Simulation summary

[revPBE+SOC] SrMg2N2 (P-3m1): calculated direct band gap = 1.899 eV
[PBE0@PBE] InAlP2 (P3m1), on the lattice of GaAlP2: calculated direct band gap = 3.429 eV [measured: Al0.5In0.5P (alloy, F-43m): smallest direct gap = 2.69 eV (film, 5 K)]
[LDA] AlTaO4 (P-4m2): calculated direct band gap = 3.058 eV
[PBE0] W2MoSi6 (C222), +1% biaxial strain in the (001) plane, other dimensions held: calculated direct band gap = 1.618 eV